Within r2SCAN meta-GGA, La2Cu2In (space group P4/mbm) is found to have a calculated density of 7.11 g/cm³, a crystal binding energy relative to isolated atoms of 3.98 eV per atom and a D(E$_F$) of 0.69 per eV per atom.
RuCuAl (space group I4mm, tetragonal) (with the lattice vectors of NiCuAl) was studied in r2SCAN meta-GGA, where its average DOS within approximately ±0.2 eV of the Fermi level equals 0.868 states/eV per atom, its average Fermi velocity equals 3.244 10⁵ m/s, its intraband plasma frequency ω$_p$ (isotropic average) equals 5.201 eV, its Drude plasma frequency for light polarized in the basal plane equals 5.490 eV, its unscreened plasma frequency along c equals 4.568 eV and its orientation-averaged ρλ product equals 7.209 10⁻¹⁶ Ω m².
PbZnF6 (space group R-3) was studied in r2SCAN+rVV10, where its calculated density equals 6.07 g/cm³, its energy relative to competing phases equals -22 meV per atom and its crystal binding energy relative to isolated atoms equals 3.58 eV per atom.
PtCu (space group Pmmn, orthorhombic) was studied in r2SCAN meta-GGA, where its ΔE$_f$ equals -0.11 eV per atom.
A sheet of ZrS2 (two layers, parallel, S over a deeper S) was studied in PBE+D3(BJ), where its binding energy per unit area between the two layers equals 0.388 J m⁻².
Within PBE+D3(BJ), LiMo$_3$Se$_6$ (space group P$\bar{3}$m1, trigonal) is found to have a V/N of 18.3 Å³ per atom.
Within PBEsol with the coupling to phonons, YScS$_2$ (space group R$\bar{3}$m, rhombohedral) is found to have an electronic specific heat coefficient γ of 7.40 mJ/(mol K²).
KCuGaF6 (space group P-421m) was studied in r2SCAN+rVV10, where its ΔE$_f$ equals -2.62 eV per atom.
Within r2SCAN meta-GGA, LiCr$_2$O$_4$ (space group P2/m, monoclinic) is found to have a calculated density of 4.70 g/cm³, an energy relative to competing phases of 130 meV per atom, a crystal binding energy relative to isolated atoms of 5.05 eV per atom and a D(E$_F$) of 0.40 per eV per atom.
FeCu$_2$P$_2$ (space group C2/m, monoclinic) was studied in r2SCAN meta-GGA, where its net magnetic moment μ equals 0.00 μB per atom.
Within r2SCAN+D4, Bi2Ge2Te5 (space group P3m1) is found to have a calculated density of 7.03 g/cm³. In the lab, Bi2Ge2Te5 (trigonal, P-3m1) shows a density of 7.28 g/cm³ (87 K, from X-ray cell).
BaAuSb (space group P6$_3$/mmc, hexagonal) was studied in r2SCAN+rVV10, where its calculated density equals 8.23 g/cm³, its energy relative to competing phases equals -127 meV per atom, its crystal binding energy relative to isolated atoms equals 4.01 eV per atom and its D(E$_F$) equals 0.03 per eV per atom.
Within HSE06@PBE, GeBi$_2$Sb$_2$Te$_7$ (space group P3m1, trigonal) (+1.5% (0001) biaxial strain, out-of-plane dimension fixed) (remark: doubtful: the step to a band edge, which was taken from another method's bands, may not hold here) is found to have a calculated minimum direct band gap of 0.461 eV.
aravaipaite (Pb$_3$AlF$_9$·H$_2$O) (space group P$\bar{1}$, triclinic) was studied in r2SCAN+rVV10, where its ΔE$_f$ equals -2.66 eV per atom.
Within DFT (PBEsol), ordered AlAs$_{0.5}$Sb$_{0.5}$ (space group P$\bar{4}$m2, tetragonal) (+1.5% (001) biaxial strain) is found to have a conduction-band effective mass of 0.12 m0.
Within r2SCAN meta-GGA, Ti$_2$CN (space group P4/nmm, tetragonal) (m/n superlattice, m = 2, n = 2) is found to have an average DOS within approximately ±0.4 eV of the Fermi level of 0.267 states/eV per atom.
Within r2SCAN meta-GGA, magnesium carbodiimide (space group R$\bar{3}$m, rhombohedral) is found to have a m$_h$* (harmonic average over directions) of 1.171 m0.
Within DFT-LDA, ordered TiSe$_{1.5}$Te$_{0.5}$ (space group P3m1, trigonal) (-1% (0001) biaxial strain) is found to have a calculated band gap E$_g$ of 0.00 eV.
Within r2SCAN+rVV10, chromium germanium tritelluride (space group R$\bar{3}$, rhombohedral) is found to have a conduction-band effective mass of 0.43 m0.
Within r2SCAN meta-GGA, KScP$_2$O$_6$ (space group P$\bar{3}$1c, trigonal) is found to have a calculated lowest direct bandgap of 4.72 eV.
Within the Hubbard-I limit (on PBEsol, with multiplets scaled to measurement), NdIrP (space group I4$_1$md, tetragonal) is found to have a Hubbard-I f-ion valence of 3 and a VB → f electron transfer energy in the Hubbard-I limit of 2.6 eV.
Within PBEsol+DMFT at 1200 K, Al$_3$CrO$_6$ (space group R3, rhombohedral) (double counting: following, kelvin: 1200) is found to have a minimum of the magnetic-ion character at the VBM and at the CBM (DMFT, 0 if gapless or if the gap is set by a wide band) of 80 %.
Ca$_4$SO$_3$ (space group Pm$\bar{3}$m, cubic) was studied in DFT (PBEsol), where its calculated density equals 3.082 g/cm³, its mean distance to the closest neighbouring atom equals 2.530 Å, its a-axis length equals 5.060 Å, its mean nearest-neighbour (NN) distance of oxygen for a coordination number of 6 equals 2.530 Å and its mean nearest-neighbour (NN) distance of sulfur for a coordination number of 6 equals 2.530 Å.
Within GW (G0W0 from PBEsol), calcite-type aluminium orthoborate is found to have a calculated minimum direct band gap of 8.732 eV.